DFT results

rock-salt NTi (space group Fm-3m, no. 225)
functional: r2SCAN
average volume per atom: 9.5 Å3/atom
measured: volume 9.51 Å³/atom (diffraction)

BaAu2Se2 (space group Fmmm)
functional: HSE06
calculated VBM–CBM gap: 1.36 eV

BeZnS2 (space group P3m1)
functional: rSCAN
electron effective mass: 0.47 mₑ

GeSiTa (space group I4mm, no. 107)
functional: PBEsol
intrinsic resistivity at 300 K: 10.0 uOhm cm
measured: GeSiTa (P6222): resistivity 60 μΩ cm (298 K)

Cu2KO4Y (space group P4/mmm, no. 123)
functional: r2SCAN
harmonic ρc_v(298 K) from r2SCAN: 2.66 MJ/(m³·K)

Br6Cs2Mo (space group I4/mmm, no. 139)
functional: r2SCAN+rVV10
largest local moment: 1.47 μB
saturation magnetization: 0.00 T
lowest energy among non-FM spin configurations, referenced to FM: -7 meV per magnetic atom

Cu3Se2Tl (space group C2/m, no. 12)
functional: r2SCAN+rVV10
E_form: -0.24 eV atom⁻¹

BrCl2Te6 (space group Cm, no. 8)
functional: HSE06+D3
calculated VBM–CBM gap: 1.09 eV